Calculated properties

When La₂InGe₂ [P4/mbm] is calculated with r2SCAN, the theoretical density is 6.73 g/cm3, the ΔE vs. competing phases is -42 meV per atom, the cohesive energy is 4.47 eV atom⁻¹ and the total DOS at the Fermi energy is 0.47 per eV per atom.
We ran r2SCAN on Ti₂CN [P4/mmm] and found that its enthalpy of formation is -1.5 eV atom⁻¹.
We ran HSE06 on cesium dititanate [C2/m] and found that its enthalpy of formation is -2.8 eV atom⁻¹.
When NaAcRh₄ [F4̄3m] is calculated with isotropic Eliashberg theory in PBEsol, the superconducting transition temperature from isotropic Eliashberg theory is 19.7 K.
We ran PBE on NaMnSn2S6 [P312] and found that its magnetization M is 0.0 μB per atom.
We ran r2SCAN on Au₃InBi₂ [P3m1] and found that its enthalpy of formation is -0.1 eV atom⁻¹.
We ran GLLB-SC on antifluorite sodium telluride and found that its electron band mass is 0.28 m_0.
We ran r2SCAN on MnTaN [P4/nmm] and found that its theoretical density is 11.96 g/cm3, its cohesive energy is 6.10 eV atom⁻¹ and its total DOS at the Fermi energy is 0.452 per eV per atom.
When Mg₅Ga₃ [Pnma] is calculated with r2SCAN, for the best-conducting or the mean polarisation, the energy of the lowest-lying plasmon mode for the most conducting or the mean polarization is 13.07 eV.
We ran r2SCAN+rVV10 on CsAgAu₂S₂ [C2/m] and found that its magnetization M is 0.0 μB per atom.
We ran vdW-DF on AlP3N4 [P-43m] and found that its DOS within ~0.2 eV of EF is 0.389 states/eV per atom.
We ran rSCAN on ordered Na₀.₂₅Li₀.₇₅Cl [Pm3̄m] (remark: doubtful: it includes the strain energy of another functional's geometry) and found that its E_mix (ref. LiCl and NaCl, both Fm3̄m) is 30.72 meV per atom.
We ran r2SCAN+rVV10 on BaMg₂CoH₈ [P3̄m1] and found that its volume per atom is 10 Å3/atom.
When NaCoC4O4 [P-43m] is calculated with HSE06, the calculated minimum direct energy gap is 5.49 eV.
When olivine-type LiMgAsO₄ is calculated with HSE06, the enthalpy of formation is -2.1 eV atom⁻¹.
When double perovskite La₂MgGeO₆ is calculated with r2SCAN, the electron band mass is 2.24 m_0.
We ran HSE06@PBE on wurtzite silicon carbide (-1.5% (0001) biaxial strain) and found that its calculated band gap Eg is 3.0 eV. When unstrained SiC (2H, P63mc) is measured, the band gap is 3.3 eV (298 K, indirect, approximate).
We ran rSCAN on hexagonal sodium antimonide [P6₃/mmc] and found that its electron band mass is 0.11 m_0.
We ran r2SCAN on LaNiGa₂ [Cmcm] and found that its magnetization M is 0.0 μB per atom.
We ran HSE06 on Ag2BaSiSe4 [I222] and found that its calculated minimum direct energy gap is 1.52 eV.
When VO [P63/mmc] is calculated with r2SCAN, the theoretical density is 5.81 g/cm3 and the cohesive energy is 5.69 eV atom⁻¹. When VO (cubic, Fm-3m) is measured, the cohesive energy is 6.1555 eV per atom (0 K). When VO (rock-salt, Fm-3m) is measured, the density is 5.758 g/cm³ (287 K).
We ran PBE on PtCu2 [Fd-3m] and found that its volume per atom is 13 Å3/atom.
We ran r2SCAN on LaNi₄Zn [P6̄m2] and found that its enthalpy of formation is -0.3 eV atom⁻¹.
We ran PBE on zinc manganite [I4₁/amd] and found that its theoretical density is 5.12 g/cm3, its ΔE vs. competing phases is -16 meV per atom and its cohesive energy is 4.67 eV atom⁻¹. As measured, it has a density of 5.18 g/cm³ (hetaerolite, tetragonal, specific gravity of mineral).
When stannous fluoride [P4₁2₁2] is calculated with HSE06, the calculated minimum direct energy gap is 4.91 eV, the theoretical density is 4.28 g/cm3 and the ΔE vs. competing phases is -27 meV per atom. As measured, SnF2 (monoclinic, C2/c) has a density of 4.8749 g/cm³ (single crystal, 293 K, buoyancy).
When RbTlSe [Pnma] is calculated with HSE06, the calculated minimum direct energy gap is 2.13 eV.
We ran PBEsol+DMFT at 600 K with a fixed double counting, paramagnetic on Sr₂CoRuO₆ [Cmc2₁] (double counting: fixed, kelvin: 600) and found that its PM-state E_gap (DMFT) is 0.0 eV, its maximum persistent local magnetic moment along one axis in the paramagnetic state (DMFT) is 2.0 μB and its largest DMFT instantaneous on-site magnetic moment (z component) is 2.36 μB.
When Gd₄AuO₄N [P3̄m1] is calculated with r2SCAN, the maximum on-site magnetic moment is 6.88 μB, the μ_0M_s is 0.00 T and the min(E_non-FM) − EFM is -3 meV per magnetic atom.
We ran HSE06 on KYS₂ [P6₃mc] and found that its magnetization M is 0.0 μB per atom.
When TiClF₃ [I4mm] is calculated with rev-vdW-DF2, the calculated band gap Eg is 1.5 eV.
We ran r2SCAN+rVV10 on B2 potassium fluoride (remark: without LO-TO splitting) and found that its highest optical phonon frequency at Γ is 178 cm⁻¹. Experimentally, KF (Fm-3m) has a highest zone-centre phonon of 185.8 cm⁻¹.
We ran PBEsol, at 300 K with vibrations on Sm₂O₂(CN₂) [P3̄m1] and found that its vibrationally corrected PBEsol equilibrium volume at 300 K is 14.89 Å3/atom.